Simulation summary

When Na₂SeO₄ in #121 is calculated with HSE06+BSE, the binding energy of the lowest zero-momentum exciton is 3.073 eV, the energy of the first bright exciton is 4.463 eV and the index of refraction at 589 nm (excitons included) is 1.576. As measured, Na2SeO4 (Fddd) has a refractive index of 1.534 (powder, at 589 nm, greatest principal value, grain immersion).
When barium strontium mercury antimonide (BaSrHgSb₂) in #36 is calculated with r2SCAN+rVV10, the average volume per atom is 34.7 A^3/atom.
We ran r2SCAN+U on Na₃PuO₆H₂ in #43 and found that its ΔE_f is -1.94 eV/atom.
When scandium bromide (ScBr₄) in #12 is calculated with r2SCAN+rVV10, the shortest Br–Br bond length is 2.29 Å and the first-neighbor distance r(Sc–Br) is 2.64 Å.
When AlGa₃P₂As₂ in #160 (biaxially strained by +3% in the (112̄0) plane) is calculated with PBEsol (remark: doubtful), the static dielectric constant κ is 14.2.
We ran r2SCAN+U on FeAsO₂Cl in #11 and found that its V_zz at the Cl nucleus is -4.62 ×10²¹ V/m², its η of the EFG at Cl is 0.87, its absolute value of the nuclear quadrupole coupling constant of chlorine is 9.13 MHz and its max. NQR freq. (Cl) is 5.11 MHz.
We ran r2SCAN on NaSmS2 in R-3m (at 300 K) and found that its frequency below which phonons contribute 50% of κ_L in 100 nm grains is 76 cm-1 and its frequency below which phonons contribute 90% of κ_L in 100 nm grains is 145 cm-1.
We ran r2SCAN on YSiBO₅ in #152 and found that its Pugh ratio (K/G) is 2.94, its longitudinal sound velocity v_L is 7.47 km/s, its v_t is 3.61 km/s, its mean acoustic wave velocity is 4.06 km/s, its θ_Debye is 553 K and its minimal lattice thermal conductivity (k_min) is 1.7 W/(m·K).
When strontium aluminum silicide (Sr₂Al₇Si) in #115 is calculated with r2SCAN, the 3p orbital population per Al atom (occupied states) is 2.4, the Al 3p-band center vs. E_F (occupied states) is -3.27 eV, the 3p orbital population per Si atom (occupied states) is 2.9 and the Si 3p-band center vs. E_F (occupied states) is -3.61 eV.
When SnLa₄Sb₂Te in #119 is calculated with r2SCAN+rVV10, the Bader volume averaged over La sites is 24.8 Å^3, the Bader volume averaged over Sn sites is 45.4 Å^3, the Bader volume averaged over Sb sites is 45.0 Å^3 and the Bader volume averaged over Te sites is 43.1 Å^3.
We ran r2SCAN on Mg2GaPN4 in Pmn21 (at 300 K) and found that its median phonon MFP for thermal transport is 220 nm, its median velocity of the phonons responsible for heat conduction is 4.7 km/s and its median heat-carrier lifetime is 40 ps.
We ran r2SCAN+rVV10 on In(101) deposited on rock salt-type TiN(110) and found that its interface separation energy is 1.89 J m⁻², its metal–substrate work of adhesion W_a (not exceeding 2σ_metal) is 1.03 J m⁻², its contact angle is 0 deg and its vertical distance across the interface is 2.33 Å.
When intermetallic CoGa₃ in #136 is calculated with r2SCAN, the a-axis length is 6.178 Å and the cell length c is 6.400 Å. As measured, it has a = 6.26, c = 6.26 Å (diffraction).
When La6As5F in C2/m is calculated with r2SCAN+rVV10, the stiffness coefficient c44 is 49.1 GPa, the stiffness coefficient c55 is 51.5 GPa, the stiffness coefficient c66 is 37.0 GPa, the stiffness coefficient c15 is -17.0 GPa, the stiffness coefficient c25 is 15.6 GPa and the stiffness coefficient c35 is 0.5 GPa.
When Cu₂BaGeSeS₃ in #1 is calculated with r2SCAN, the ΔE(VB1–VB2) is 1.21 eV.
We ran HSE06 on strontium gallium oxide (Sr₂Ga₂O₅) in #61 and found that its calculated direct band gap is 4.82 eV and its calculated electronic band gap E_g with SOC included is 4.82 eV.
We ran r2SCAN on scandium iron arsenide (Sc₆FeAs₂) in #189 and found that its Curie temperature T_C is 183 K, its mean-field ordering temperature is 253 K, its Curie–Weiss temperature is 253 K and its total magnon bandwidth W_mag is 83 meV.
When yttrium indium oxide (Y₃InO) in #15 is calculated with r2SCAN, the stiffness coefficient c44 is 41.4 GPa, the stiffness coefficient c55 is 16.2 GPa, the stiffness coefficient c66 is 36.4 GPa, the stiffness coefficient c15 is 8.2 GPa, the stiffness coefficient c25 is 15.5 GPa and the stiffness coefficient c35 is -11.9 GPa.
When I-42m Cu2ZnSiTe4(001) on F-43m InAs(100) is calculated with r2SCAN+rVV10 with HSE06 band edges, the hole barrier from Cu₂ZnSiTe₄ into InAs is -0.47 eV and the electron barrier from InAs into Cu₂ZnSiTe₄ is 0.12 eV.
We ran r2SCAN on intermetallic Pt₆ZnBi in #123 and found that its free-carrier plasma frequency is 2.77 eV, its square root of the mean-square Fermi velocity is 3.10 ×10⁵ m/s, its bulk resistivity × electron mean free path is 21.3 ×10⁻¹⁶ Ω m², its ħω_p,min is 2.64 eV, its largest intraband plasma frequency is 2.83 eV and its product of resistivity and electron mean free path along the most favourable axis is 20.3 ×10⁻¹⁶ Ω m².
When cobalt aluminum boride (Co₃Al₂B₂) in #65 is calculated with r2SCAN, the average volume per atom is 9.7 A^3/atom.
We ran r2SCAN on AuAsO₄ in #15 (for T = 300 K) and found that its intragrain lattice thermal conductivity along a for a grain size of 100 nm is 7.3 W/(m·K), its lattice thermal conductivity along the b axis within a single 100 nm grain is 2.4 W/(m·K) and its single-grain lattice thermal conductivity κ_l (c axis, 100 nm grain) is 6.7 W/(m·K).
When intermetallic Zr₃Ni₂ in #127 is calculated with r2SCAN, the zirconium 4d density of states at the Fermi energy per eV per zirconium atom is 1.04 and the nickel 3d density of states at the Fermi energy per eV per nickel atom is 0.38.
We ran BEEF-vdW on lanthanum rhodium silicide (LaRhSi) in #129 and found that its calculated band gap is 0.00 eV. Experiment gives LaRhSi (cubic, P213) a band gap of 0 eV (a metal, no gap).
When CeEuV2O8 in I-4m2 is calculated with r2SCAN, the magnetisation μ_0M is 0.47 T and the spin polarization ratio at the Fermi level is 100 %.
We ran r2SCAN on intermetallic Zr₄RhPd in #65 and found that its ΔE_f is -0.54 eV/atom.
When holes in NdZnAsO in P4/nmm is calculated with r2SCAN+SOC (remark: The undoped crystal's own electrons and holes change the coefficient by 10 μV/K or more up to 10¹⁸ per cm³ at 900 K, and the second set's often at heavier doping and lower temperature too. Those values hang on the gap, and on giving electrons and holes the same relaxation time. r2SCAN usually makes a gap too narrow. In the DFT code and without spin-orbit coupling, HSE06 gives these bands a gap of 1.61 eV), the maximum PF/τ at 300 K with a Seebeck coefficient of at least 100 μV/K in magnitude is 12 ×10¹⁰ W/(m K² s).
We ran r2SCAN on YCaPS in #160 and found that its energy above the ground-state hull is 84 meV per atom, its cohesive energy is 5.22 eV/atom and its calculated density is 3.42 g cm⁻³.
When intermetallic ScMnAl in #74 is calculated with r2SCAN (remark: metallic, and in good metals electrons carry most of the heat), the Pugh ratio (K/G) is 1.22, the longitudinal sound velocity v_L is 6.49 km/s, the v_t is 4.07 km/s, the mean acoustic wave velocity is 4.48 km/s, the θ_Debye is 513 K and the minimal lattice thermal conductivity (k_min) is 1.2 W/(m·K).
We ran r2SCAN+rVV10 on rubidium potassium mercury arsenide (RbKHg₂As₂) in #164 (for T = 300 K) and found that its cubic-to-harmonic force ratio in percent at classical thermal displacements is 28, its percentage contribution of four-phonon processes to the scattering of heat-carrying phonons is 26 and its percentage of lattice thermal conductivity from wave-like tunnelling is 4.
We ran r2SCAN on intermetallic NbFeRh₂ in #123 and found that its V_zz at the Rh nucleus is -4.87 ×10²¹ V/m² and its η of the EFG at Rh is 0.96.
When intermetallic Rh₃NiAl₄ in #123 is calculated with HSE06, the ΔE_f is -1.19 eV/atom.